InRh6Ir (space group No. 123), +3% strain along [001], no Poisson relaxation by GGA-PBEsol -> computed band gap 0.00 eV
SrCaIrO6 (space group P-31c) by HSE -> computed band gap 0.00 eV
Al2Ca4Si2O11 (space group No. 5), Li on the Ca site (Li(Ca)), Wyckoff 2a (0, 0, 0), at the chemical potential limit that most favors the defect by r2SCAN with HSE06 band edges (remark: further charges may be stable) -> ΔH_f (E_F = E_VBM + E_g/2) -0.21 eV
TlHf2C MAX phase, ε_[0001] = -1.5%, uniaxial by v2-sregTM -> density of electronic states g(E) within roughly 0.2 eV on either side of the Fermi level 0.248 states/eV per atom
Sn4ZnCu3Sr2 (space group No. 115) by r²SCAN -> computed band gap 0.00 eV
PdBe3Te4 (space group No. 131) by HSE -> computed band gap 1.21 eV
gamma-copper(I) iodide (space group No. 216), gap: HSE06, wavelength: 589, thickness: 500 by an independent-particle absorption spectrum (r2SCAN+rVV10, shifted to HSE06's gap) -> computed absorption onset offset E_onset − E_g 0.03 eV, refractive index n (λ = 589 nm) 2.42, Δn(589 nm) 0.000; vs expt.: refractive index 2.346 (at 589.3 nm)
Sc3Y2Sb2 (space group No. 12) by r2SCAN+rVV10 -> N_4d(E_F) of Y in states/(eV·Y atom) 0.64, N_3d(E_F) of Sc in states/(eV·Sc atom) 0.74, N_5s(E_F) of Sb in states/(eV·Sb atom) 0.010, N_5p(E_F) of Sb in states/(eV·Sb atom) 0.054
ZrPt2Zn3 (space group P6/mmm) by r²SCAN -> modulus of elasticity in shear 65.9 GPa, modulus of elasticity in tension 175 GPa, Poisson's ratio 0.33, ρ 11.7 g/cm3, bulk modulus 166 GPa, elastic anisotropy (universal index) 0.23
Ir8ZrY3 (space group No. 160) by r²SCAN (remark: metallic, and in good metals electrons carry most of the heat) -> B/G 2.29, speed of sound (longitudinal) 4.89 km/s, transverse acoustic velocity 2.57 km/s, mean sound velocity v_m 2.87 km/s, Debye temperature 329 K, lower limit of lattice thermal conductivity 0.83 W/(m·K)
WV3 (space group No. 225) by r²SCAN -> CIE 1976 lightness 79, a* value 0.00, b* 2, CIE 1976 a,b chroma 2
BiAgF4 (space group No. 109) by r2SCAN shifted to the HSE06 gap + spin-orbit coupling -> RI (long-wavelength limit) 1.69, ion-clamped dielectric constant 2.86, refractive index n (λ = 589 nm) 1.73, double refraction at long wavelengths 0.023, Δn(589 nm) 0.023, Abbe's number 27
AgZn3Ga12 (space group C2/m) by r²SCAN -> DOS(E_F) 0.33 per eV per atom
CdK2O2 (space group No. 60), K antisite on the Cd site (K(Cd)), in the growth limit that most favours this defect by r2SCAN with HSE06 band edges (remark: further charges may be stable) -> charge-state +1 formation energy (E_F at the VB maximum) 1.65 eV, charge-state -1 formation energy (E_F at the VB maximum) 2.36 eV
KPdS2O8 (space group No. 12) by r²SCAN -> mean net atomic charge of K from Bader analysis 0.91 e, mean net atomic charge of Pd from Bader analysis 1.48 e, mean net atomic charge of S from Bader analysis 4.05 e, mean net atomic charge of O from Bader analysis -1.31 e
orthorhombic calcium zirconate (space group No. 62) by GGA-PBEsol -> G_iso 90.3 GPa, isotropic Young's modulus 228 GPa, isotropic Poisson ratio ν 0.263, C11 305 GPa, C12 89.3 GPa, C13 117 GPa; vs expt.: Young's modulus 180 GPa (ceramic)